Simulation summary

orthorhombic FeSc2AlO6 (space group Pmn2_1); r2SCAN+U; maximum local magnetic moment 3.80 μ_B; volume magnetization μ0M 0.00 T; min(E_non-FM) − EFM -211 meV per magnetic atom
orthorhombic Li2PaSe3 (space group Immm); r2SCAN+rVV10; maximum local magnetic moment 0.98 μ_B; volume magnetization μ0M 0.00 T
rhombohedral Ni3V2O8 (space group R-3m); r2SCAN+U; maximum local magnetic moment 1.69 μ_B; volume magnetization μ0M 0.17 T; min(E_non-FM) − EFM -1 meV per magnetic atom; vs observed: Ni3V2O8 (Cmce): ordered moment 2.28 μB (single crystal, for Ni, 0.1 K, single-crystal neutron diffraction)
full-Heusler Rh2TiSn; r2SCAN meta-GGA; maximum local magnetic moment 0.35 μ_B; volume magnetization μ0M 0.18 T; spin polarization ratio at the Fermi energy (absolute value) 2 %; min(E_non-FM) − EFM 3 meV per magnetic atom
trigonal FeRe2O8 (space group P-3m1); r2SCAN meta-GGA (remark: the magnetic order is undecided); maximum local magnetic moment 3.57 μ_B; volume magnetization μ0M 0.26 T; spin polarization ratio at the Fermi energy (absolute value) 100 %; min(E_non-FM) − EFM 0.0 meV per magnetic atom
Mg2CrRuO6 (space group P-31c); r2SCAN+rVV10; maximum local magnetic moment 2.15 μ_B; volume magnetization μ0M 0.00 T; min(E_non-FM) − EFM -139 meV per magnetic atom
LiMnTiO4 (space group C2/c); r2SCAN+U; maximum local magnetic moment 3.31 μ_B; volume magnetization μ0M 0.00 T; min(E_non-FM) − EFM -15 meV per magnetic atom
tetragonal UMn4P2 (space group P4_2/mnm); r2SCAN meta-GGA; maximum local magnetic moment 3.19 μ_B; volume magnetization μ0M 0.00 T; spin polarization ratio at the Fermi energy (absolute value) 0.0 %; min(E_non-FM) − EFM -189 meV per magnetic atom
Ni(OH)3 (space group P1); r2SCAN+U+rVV10; maximum local magnetic moment 1.62 μ_B; volume magnetization μ0M 0.25 T; min(E_non-FM) − EFM 8 meV per magnetic atom
rhombohedral CsIrF6 (space group R-3); r2SCAN meta-GGA; maximum local magnetic moment 0.91 μ_B; volume magnetization μ0M 0.00 T
elpasolite-type K2LiFeF6 (space group Fm-3m); r2SCAN+U; maximum local magnetic moment 4.08 μ_B; volume magnetization μ0M 0.00 T; min(E_non-FM) − EFM -1 meV per magnetic atom
rhombohedral GdCl2 (space group R3m); HSE06+D3; maximum local magnetic moment 7.29 μ_B; volume magnetization μ0M 1.24 T; min(E_non-FM) − EFM 0.0 meV per magnetic atom
monoclinic Li7CuFe2O10 (space group C2); r2SCAN+U; maximum local magnetic moment 2.71 μ_B; volume magnetization μ0M 0.00 T; min(E_non-FM) − EFM -14 meV per magnetic atom
Fe2SbF3 (space group C2); r2SCAN+U; maximum local magnetic moment 3.30 μ_B; volume magnetization μ0M 0.00 T; min(E_non-FM) − EFM -66 meV per magnetic atom
Ba2CoTaO6 (space group C2/m); r2SCAN+U; maximum local magnetic moment 3.02 μ_B; volume magnetization μ0M 0.00 T; min(E_non-FM) − EFM -2 meV per magnetic atom
tetragonal NaCeTe2 (space group I4_1/amd); r2SCAN meta-GGA; maximum local magnetic moment 1.04 μ_B